In the lab, RbBr (Fm-3m) at ambient pressure shows a Poisson's ratio of 0.267 (298.15 K).
Q: What does GGA-PBE give for NaCl-type RbBr (at 1.5 GPa)?
A: The ν_H is 0.327.

In the lab, HfC (Fm-3m) shows a Poisson's ratio of 0.166 (NaCl type, 298 K, sample density 11.94 g/cm3, not fully dense) and a Debye temperature of 553 K (from elastic constants, per gram-atom basis, average or preferred value).
Task: estimate the GGA-PBEsol result for rock-salt HfC [Fm-3m].
Answer: ν_H 0.198, longitudinal sound velocity v_l (polycrystalline) 6.292 km s⁻¹, transverse elastic wave velocity in the polycrystal 3.862 km s⁻¹ and Debye temperature derived from elastic moduli 551.1 K